DFT results

formula; symmetry; functional; result; measured
Ti4TaAl3; P4/mmm, No. 123; DFT-r2SCAN; "electrons per atom (filled shells, Ti 3d) 2.9; band centre from the Fermi level (filled shells, Ti 3d) -1.45 eV; electrons per atom (filled shells, Ta 5d) 4.2; band centre from the Fermi level (filled shells, Ta 5d) -1.86 eV; electrons per atom (filled shells, Al 3p) 2.5; band centre from the Fermi level (filled shells, Al 3p) -2.85 eV"; -
Cu(NH3)2Cl2; Cmcm, No. 63; r2SCAN+rVV10; volume 10.5 Å³/atom; volume = 10.67 Å³/atom (diffraction)
Y4PBr6; Pbam; r2SCAN+rVV10; "electrons per atom (filled shells, Y 4d) 1.9; band centre from the Fermi level (filled shells, Y 4d) -3.50 eV; electrons per atom (filled shells, P 3p) 3.8; band centre from the Fermi level (filled shells, P 3p) -3.70 eV; electrons per atom (filled shells, Br 4p) 5.3; band centre from the Fermi level (filled shells, Br 4p) -5.32 eV"; -
C9H8AgN5O3S2; P21; r2SCAN+rVV10; "elastic constant (C44) 7.9 GPa; elastic constant (C55) 3.4 GPa; elastic constant (C66) 5.6 GPa; elastic constant (C15) -0.2 GPa; elastic constant (C25) 2.2 GPa; elastic constant (C35) 1.6 GPa"; -